When CrIr5 [Cmmm] is calculated with r²SCAN (remark: without LO-TO splitting), the highest-frequency Γ mode without LO–TO splitting is 254 cm-1.

When an As-on-Al antisite defect (AsAl) in Al5As3S3 [Pmm2] (Wyck. 1a, frac. coords. 0 0 0) is calculated with r2SCAN with HSE06 band edges (remark: further charges may be stable), the ZPL (e⁻ capture at q = +1) is 1.26 eV, the reorganisation energy λ for electron capture by a centre of charge +1 is 0.23 eV, the mean energy of the phonons coupled to electron capture by a center of charge +1 is 36 meV, the lower bound on the electron–phonon coupling strength (Huang–Rhys S) for electron capture at defect charge +1 is 6.3, the classical barrier for electron capture by multiphonon emission at a center of charge +1 is 1.16 eV and the emission peak energy for radiative electron capture in charge state +1 is 1.03 eV.

When Rb6I2Cl3 [C2/m] is calculated with r2SCAN+rVV10, the zz component of the I electric-field-gradient tensor in its principal axis system is 2.87 ×10²¹ V/m², the quadrupole asymmetry parameter for iodine is 0.00, the size of the I NMR quadrupolar coupling CQ is 47.7 MHz and the I NQR frequency ν_NQR (highest line) is 14.3 MHz.

We ran r²SCAN on Rb3LiPu2O6 [C2/m] and found that its energy above the convex hull is 43 meV per atom, its cohesive energy (E_coh) is 4.79 eV per atom, its theoretical density is 6.86 g/cm³ and its formation energy per atom including spin-orbit coupling is -2.536 eV per atom.

We ran r²SCAN on AsPO5 [P212121] (at 300 K) and found that its median mean free path Λ of thermal energy carriers is 47 nm, its median group velocity vg of the heat carriers is 4.1 km s⁻¹ and its median phonon lifetime (heat-carrying modes) is 10 ps.

When AgMnVO4 [Pnma] is calculated with derived from Berry phases for the Born charges (r2SCAN+U), the maximum principal-axis Born charge Z* for V is 4.32 e.

When SiO2 [I-42d] is calculated with HSE, the theoretical Eg^dir is 7.86 eV. In the lab, SiO2 (P42/mnm) shows an optical gap of 8.75 eV (single crystal, 290 K, optical absorption threshold).

We ran r²SCAN on MgHf2Nb [P4/mmm] and found that its real part of the dielectric function at 633 nm is 1.9 and its ε2 at 633 nm is 17.

When Pt6GaGe [I-42m] (-1.6% isotropic strain within the (001) plane) is calculated with r²SCAN, the lattice constant a is 5.427 Å, the unit cell dimension c is 8.121 Å, the theoretical density is 18.23 g/cm³, the average nearest-neighbour interatomic distance is 2.555 Å, the shortest center-to-vertex distance in the Ge coordination polyhedron is 2.493 Å and the distance from germanium to the furthest atom in its first coordination sphere is 3.123 Å.

When the CaBiO2F(100) surface [P2_1/m] (top layer F, then CaBi, from the bulk band edges) is calculated with HSE, the VBM depth below vacuum is 6.31 eV.

We ran r²SCAN on Ga2In3N5 [I4/mmm] and found that its theoretical bandgap energy is 0.22 eV.

When Sr2MgIr3As4 [P-4m2] is calculated with r²SCAN, the volume per atom is 19.6 Å³ per atom.

When CaYCuS3 [Cmcm] is calculated with r²SCAN, the electron effective mass m* is 0.75 m_0.

We ran r²SCAN on ScTi3N4 [Cmmm] and found that its average Sc Bader charge is 1.78 e, its average Ti Bader charge is 1.86 e and its average N Bader charge is -1.84 e.

We ran HSE on MgY3Al2 [P4/mmm] and found that its volume per atom is 24.6 Å³ per atom.

We ran r²SCAN on LaPt2Ga [Pnma] and found that its Fermi-level density of states g(EF) in the presence of SOC is 0.55 per eV per atom.